Crystal & Space group & System & Functional & Remark & Result & observed \\
\hline
Fe2Co5Ir & I4/mmm & - & r2SCAN meta-GGA & - & absorption of a small sphere in water (400 to 700 nm) 13 μm²/μm³; absorption of a small sphere in water (700 to 1350 nm) 4.4 μm²/μm³ & - \\
B$_2$Ni$_3$Zn & C2/m & - & r2SCAN meta-GGA & - & field gradient Vzz (Zn) -3.85 ×10²¹ V/m²; field gradient's asymmetry (Zn) 0.18; quadrupole coupling size (Zn) 11.4 MHz; highest NQR line (Zn) 3.38 MHz & - \\
Hf2Au & I4/mmm & - & r2SCAN meta-GGA & - & wavelength (dip in reflectance) 490 nm; reflectance (dip in reflectance) 48 % & - \\
Ag$_4$CdS$_7$Si$_2$ & Cc & In-on-Cd substitution & r2SCAN with HSE06 band edges & - & unpaired electrons (charge +1) 0.00; unpaired electrons (charge 0) 1; unpaired electrons (charge -1) 0.00 & - \\
BaCa$_2$O$_6$Se & R$\bar{3}$ & -1% (0001) biaxial strain & PET-OMat-S (machine-learned potential) & - & lowest optical phonon at the zone centre (negative if imaginary) 120.9 cm⁻¹ & - \\
IrSr$_2$Zn$_6$ & P$\bar{3}$m1 & - & r2SCAN meta-GGA & - & resistivity times mean free path along worst axis 17.2 ×10⁻¹⁶ Ω m² & - \\
Ho$_2$O$_4$SeSi & Pbcm & temperature: 600 K & r2SCAN meta-GGA & - & lattice thermal conductivity 1.6 W/(m K); isotopically pure lattice thermal conductivity 1.6 W/(m K); lattice thermal conductivity in 100 nm grains 1.4 W/(m K); lattice thermal diffusivity 0.59 mm²/s; isochoric heat capacity 2.74 MJ/(m³ K); heat capacity weighted anharmonic linewidth percent of frequency 3.7 & - \\
CuScSe$_3$Sr & Cmcm & - & r2SCAN meta-GGA & - & isochoric specific heat at 298 K 0.331 J/(g K) & - \\
CuIn$_2$PSe$_2$ & I$\bar{4}$m2 & - & DFT (PBEsol) & - & elastic constant C44 34.38 GPa; Poisson's ratio (Hill average) 0.326; longitudinal speed of sound in a polycrystal 4.242 km/s; transverse speed of sound in a polycrystal 2.156 km/s; elastic Debye temperature 247.6 K & - \\
alpha-cristobalite germania & - & -0.5% (100) biaxial strain & MACE-MPA-0 (machine-learned potential) & - & volume 16 Å³/atom & unstrained GeO2 (P42/mnm): volume 9.23 Å³/atom (diffraction) \\
AgHgCdInS4 & I-4 & (102) surface & r2SCAN+rVV10 & - & surface energy 0.5 J/m2 & - \\
C$_{11}$H$_{18}$O$_3$S$_2$ & C2 & - & r2SCAN+rVV10 & - & bulk modulus 11 GPa & - \\
CuGdSTe & R$\bar{3}$m & -1% uniaxial strain parallel to [0001] & DFT (PBEsol) & - & hole mass (harmonic mean over directions) 0.595 m_e; largest spin moment on one atom 6.749 μB; energy relative to the unstrained cell 0.543 meV/atom; uniaxial stress, positive in tension -0.681 GPa & - \\
wurtzite aluminum nitride & - & Zr interstitial migration, charge state +4 & HSE06 hybrid DFT & In r2SCAN a form with the displaced host atom further from the guest, or the host further rearranged, lies up to 0.6 eV below the lowest compact form & migration barrier (within the (0 0 1) plane) 1.81 eV & - \\
Bi$_4$S$_5$Te & C2/m & - & HSE06 hybrid DFT & - & computed band gap 1.0 eV & - \\
Ir$_3$Ni$_2$Pt & P3m1 & - & HSE06 hybrid DFT & - & net moment 0.5 μB/atom & - \\